First-principles data

## Sn$_4$Se$_3$S$_2$ (C2/m, #12)
r2SCAN+rVV10 results
bulk modulus: 41 GPa

## GaIn$_2$P$_2$As (Imm2, #44)
DFT (r2SCAN) results
lattice constant a: 4.099 Å
lattice constant b: 4.116 Å
lattice constant c: 17.57 Å
density: 4.889 g/cm³
mean distance to the nearest neighbour: 2.490 Å

## Ni2Fe2Co2Pd (Pm), Pm order with 46% unlike pairs
DFT (r2SCAN) results
magnetic moment: 1.58 μB/atom

## Mn$_2$Hf (R$\bar{3}$m, #166)
DFT (r2SCAN) results
plasma frequency: 3.40 eV
rms Fermi velocity: 3.31 ×10⁵ m/s
resistivity times mean free path: 15.4 ×10⁻¹⁶ Ω m²
lowest plasma frequency: 3.21 eV
highest plasma frequency: 3.75 eV
resistivity times mean free path along best axis: 12.8 ×10⁻¹⁶ Ω m²

## NbLi$_2$O$_3$ (C2/m, #12)
DFT (r2SCAN) results
highest polar longitudinal frequency: 763 cm-1

## GaRhRuCr (F$\bar{4}$3m, #216)
DFT (r2SCAN) results
mean Bader charge (Cr): 0.97 e
mean Bader charge (Ru): -0.64 e
mean Bader charge (Rh): -0.80 e
mean Bader charge (Ga): 0.47 e

## Sr2Pt6GeAs (C2/m)
DFT (r2SCAN) results
resistivity times mean free path along worst axis: 35.1 ×10⁻¹⁶ Ω m²

## Pb$_2$TeSe (R$\bar{3}$m, #166), temperature: 900, bands: hse06, carriers: electrons, doping: 19
AMSET without the carriers' screening of phonons (r2SCAN's bands fitted to HSE06's, with spin-orbit coupling) results
mobility of electrons at 900 K by AMSET: 137 cm²/(V s)
mobility of electrons at 900 K by AMSET along the second-best axis: 134 cm²/(V s)
share of polar phonons in the pure crystal's scattering of electrons at 900 K: 97 %
rate at which polar phonons scatter electrons in the pure crystal at 900 K: 115.1 per ps
mobility with 10¹⁹ electrons per cm³ at 900 K by AMSET: 127 cm²/(V s)
conductivity with 10¹⁹ electrons per cm³ at 900 K by AMSET: 248 S/cm

## delafossite copper gallium oxide (R$\bar{3}$m, #166)
hybrid DFT (HSE06) results
calculated band gap: 2.50 eV
experimental value: band gap = 2.55 eV (powder, optical absorption)

## melilite-type ZnBa$_2$Ge$_2$O$_7$, (101) surface
band alignment in G0W0 (on r2SCAN's bands) results
remark: about 1.2 eV more on a face of like energy
surface ionisation energy by G0W0: 7.49 eV
surface electron affinity by G0W0: 1.48 eV
barrier for holes from CdTe by G0W0 at the most stable face: 1.20 eV

## Ag$_3$Na$_2$RbSb$_2$ (R$\bar{3}$m, #166)
r2SCAN+rVV10 results
elastic constant (C11): 54.2 GPa
elastic constant (C12): 19.8 GPa
elastic constant (C13): 18.6 GPa
elastic constant (C33): 35.5 GPa
elastic constant (C44): 22.6 GPa
elastic constant (C14): -4.5 GPa

## CuIn2Se3Cl (Cm)
DFT (LDA) results
remark: doubtful: it includes the strain energy of another functional's geometry
formation energy: -0.54 eV/atom

## Mg2FeGa3 (Cmcm)
DFT (r2SCAN) results
magnetic moment: 0.34 μB/atom

## In$_2$SrSe$_4$ (Fddd, #70), In on the Sr site, site 16f at 0.12 0.37 0.12
hybrid DFT (HSE06) results
remark: further charges may be stable
transition level above valence band (+1/0): 0.92 eV
transition level below conduction band (+1/0): 1.64 eV
transition level above valence band (0/-1): 1.25 eV
transition level below conduction band (0/-1): 1.31 eV

## Lu2NiIn2Sn4 (Cmmm)
DFT (r2SCAN) results
bulk modulus: 70 GPa

## ZrNiPr$_2$O$_6$ (P2$_1$/c, #14)
r2SCAN+U results
electrons per atom (filled shells, O 2p): 5.0
band centre from the valence band top (filled shells, O 2p): -2.13 eV

## C$_{12}$H$_{15}$N$_3$O (P$\bar{1}$, #2)
hybrid DFT (HSE06) results
calculated least direct gap: 4.43 eV
calculated band gap with spin-orbit coupling: 4.41 eV

## Mo$_2$Te$_3$Se (P6$_3$/mmc, #194)
r2SCAN+rVV10 results
shear modulus: 29 GPa
Young's modulus: 71 GPa

## Mn$_2$ZnO$_8$ (P$\bar{3}$, #147)
r2SCAN+rVV10 shifted to the HSE06 gap results
refractive index at 589 nm (across c): 2.63
refractive index at 589 nm (along c): 2.69

## FeBi$_2$SbO$_8$ (Cmmm, #65)
r2SCAN+U results
log moment slope with log volume: 0.08
hydrostatic bulk modulus: 162 GPa

## U$_2$RaO$_7$ (I4$_1$/amd, #141)
r2SCAN+SOC results
valence spin splitting: 0.00 meV
valence spin splitting coefficient α: 0.00 eV Å
conduction spin splitting: 0.00 meV
conduction spin splitting coefficient α: 0.00 eV Å

## Sr3CaNi (Pm-3m)
DFT (r2SCAN) results
colour CIELAB (L*): 83
colour CIELAB (a*): -4
colour CIELAB (b*): 9
colour CIELAB (C*): 10

## AlGaN2 (P3m1), +2.4% uniaxial strain along [0001]
MACE-MPA-0+D3(BJ) (machine-learned potential) results
energy relative to the unstrained cell: 6.971 meV/atom
uniaxial stress, positive in tension: 8.574 GPa

## Nb$_6$TaGe (R$\bar{3}$m, #166)
DFT (r2SCAN) results
plasma frequency: 3.95 eV
rms Fermi velocity: 3.78 ×10⁵ m/s
resistivity times mean free path: 12.5 ×10⁻¹⁶ Ω m²
lowest plasma frequency: 3.83 eV
highest plasma frequency: 4.20 eV
resistivity times mean free path along best axis: 12.2 ×10⁻¹⁶ Ω m²